With r2SCAN+D3(BJ), we obtain for AlGaIn2P4 in P3m1, No. 156 a mean atomic volume of 22.7 Å³/atom.
Calculations on BiAgBa2 in Cmcm, No. 63 with r2SCAN+rVV10 yield a mean atomic volume of 43.2 Å³/atom.
Calculations on HfAl5N6 in C2/m, No. 12 with PET-OMat-S (machine-learned potential) yield a mean atomic volume of 9.2 Å³/atom.
Calculations on Ca2BiTaO6 in Fm-3m with PBEsol yield a mean atomic volume of 15.0 Å³/atom.
Calculations on CoIr7 in I4/mmm, No. 139 with MACE-MPA-0 (machine-learned potential) yield a mean atomic volume of 14.1 Å³/atom.
With PBEsol, we obtain for Sn2Ca2SrBa in Pmn21, No. 31 a mean atomic volume of 35.2 Å³/atom.
With HSE06, we obtain for Al4GaAsSb4 in R3m, No. 160 (-1.5% biaxial strain parallel to (0001)) a mean atomic volume of 27.4 Å³/atom.
With r2SCAN+rVV10, we obtain for UNaS3 in P21/m, No. 11 a mean atomic volume of 26.1 Å³/atom.
Calculations on ZnHgBeTe3 in Imm2, No. 44 with r²SCAN yield a mean atomic volume of 28.6 Å³/atom.
With r²SCAN, we obtain for Bi2NiLa in P4/nmm, No. 129 a mean atomic volume of 26.3 Å³/atom.
Calculations on V11Sc3C12 in R-3, No. 148 with r²SCAN yield a mean atomic volume of 10.3 Å³/atom.
Calculations on Fe4Co5Al3 in Imm2 with EAM (force field) yield a mean atomic volume of 12.2 Å³/atom.
With r2SCAN+rVV10, we obtain for Ir2SrP2 in Pnma, No. 62 a mean atomic volume of 16.8 Å³/atom.
With N12, we obtain for VTaP2O10 in P4mm, No. 99 (at 6 GPa) a mean atomic volume of 10.9 Å³/atom.
Calculations on BeAl2O4 in Pnma with PET-OMATPES (a learned potential that was trained on r2SCAN), at its own relaxed structure and not DFT's yield a mean atomic volume of 8.1 Å³/atom. In the lab, BeAl2O4 (Pnma) shows a volume of 8.16 Å³/atom (diffraction).
With r²SCAN, we obtain for InGa2As3 in Pmm2 a mean atomic volume of 24.6 Å³/atom.
With r²SCAN, we obtain for AgNi12Sb3 in P4/mmm, No. 123 a mean atomic volume of 12.5 Å³/atom.
With r2SCAN+rVV10, we obtain for KHgI3·H2O in Pna21 a mean atomic volume of 28.2 Å³/atom.
With r²SCAN, we obtain for SnAu3Sc4 in R-3m, No. 166 a mean atomic volume of 20.4 Å³/atom.
With r²SCAN, we obtain for PdIBr in R-3 a mean atomic volume of 35.1 Å³/atom.
Calculations on SnZn4Pd3La2 in P-4m2, No. 115 with r²SCAN yield a mean atomic volume of 20.1 Å³/atom.
Calculations on TlCuZrTe2Se in Cmcm with r2SCAN+rVV10 yield a mean atomic volume of 26.1 Å³/atom.
Calculations on Mo4Te3 in Cccm, No. 66 with r2SCAN+rVV10 yield a mean atomic volume of 23.0 Å³/atom.
With r²SCAN, we obtain for MoVC in P3m1, No. 156 a mean atomic volume of 11.6 Å³/atom.